Crystal, Space group, System, expt., Method, Calculated energy gap [eV]
AgInBi2, "P4/mmm, No. 123", -, -, r2SCAN+rVV10, 0.00
Ca6Al2O, "C2/m, No. 12", -, -, HSE06, 0.00
Ag2V2O7, "P-1, No. 2", -, -, r2SCAN+U, 0.48
Ti2CoPd, "P4/mmm, No. 123", -, -, optB88-vdW, 0.00
Ba2ZnSi2O7, "C2/c, No. 15", -, -, r2SCAN, 4.77
orthorhombic CrVO4, Cmcm, -, "optical gap = 2.62 eV (from a Tauc plot for direct transitions, at room temperature, by optical absorption, on a pressed polycrystalline pellet)", GW (G0W0@r2SCAN), 3.20
HfZrCr6N8, Fmmm, on the lattice of HfZrTi6N8, -, OFR2, 0.00
Na4Sr2GeP4, "Cc, No. 9", -, -, HSE06, 1.34
Pu3Cd, "P4mm, No. 99", -, -, PBEsol, 0.00
K3Cu2HgF9, "P-3m1, No. 164", -, -, HSE06, 2.97
FrFeTe2, "Immm, No. 71", -, -, HSE06, 1.35
CuCl3, "C2/m, No. 12", uniaxial strain ∥ [001]: -1.2%, -, HSE06+D3(BJ), 1.62